Computed values

When LiGaO2 (Pna21) is measured, the volume is 10.75 Å³/atom (diffraction). We ran HSE on LiGaO2 in P41212 and found that its V/N is 11 Å³/atom.
When Ag2Li2TiS4 in I-42m is calculated with r²SCAN, the V/N is 21 Å³/atom.
We ran r²SCAN on Mg(NO3)2 in Pca21 and found that its V/N is 12 Å³/atom.
We ran r²SCAN on Ba4Cu2Sc2O9 in Fmmm and found that its V/N is 16 Å³/atom.